First-principles data

Measurements on V2O5 (Pmmn) find a volume of 12.91 Å³/atom (diffraction). Within MACE-MPA-0 (machine-learned potential), α-V2O5 in Pmmn (remark: doubtful: it relaxed to a cell whose proportions differ from the given one's by over 8%) is found to have a volume of 14.3 Å3/atom.
Ge1 Si7 Sn2 in R3m, No. 160 was studied in GFN1-xTB (tight binding), where its volume equals 24.0 Å3/atom.
Ag1 As1 Se3 in Pca21, No. 29 was studied in r²SCAN+rVV10, where its volume equals 25.8 Å3/atom.
Ir6 Mn1 Ta1 in P4/mmm, No. 123 (moments aligned in the same direction) was studied in DFT-r2SCAN, where its volume equals 14.5 Å3/atom.
Within DFT-r2SCAN, Ag3Ga7 in C2/m is found to have a volume of 17.5 Å3/atom.
O6 Ru1 Zn4 in R-3c, No. 167 was studied in SevenNet-l3i5 (machine-learned potential), where its volume equals 12.0 Å3/atom.
Within DFT-r2SCAN, SiGe9 in I-4m2 (-0.8% uniaxial strain along [110]) is found to have a volume of 22.4 Å3/atom.
Within DFT-HSE06, Cd1 Pt1 W1 in P4/nmm, No. 129 (-1.5% (001) biaxial strain) is found to have a volume of 16.5 Å3/atom.